With a Pourbaix diagram (r²SCAN+U, with tabulated energies of ions and oxides), we obtain for Fe₄H₂K₂Mn₇O₂₂ in P1 (pH: 13) a thermodynamic driving force for aqueous decomposition at pH 13 and a potential of 1 V of 0.04 eV atom⁻¹, a proportion of atoms other than O and H forming aqueous or gaseous species at 1 V and pH 13 of 6 % and a V(O-containing solid products)/V(parent) at pH 13, E = 1 V of 0.9.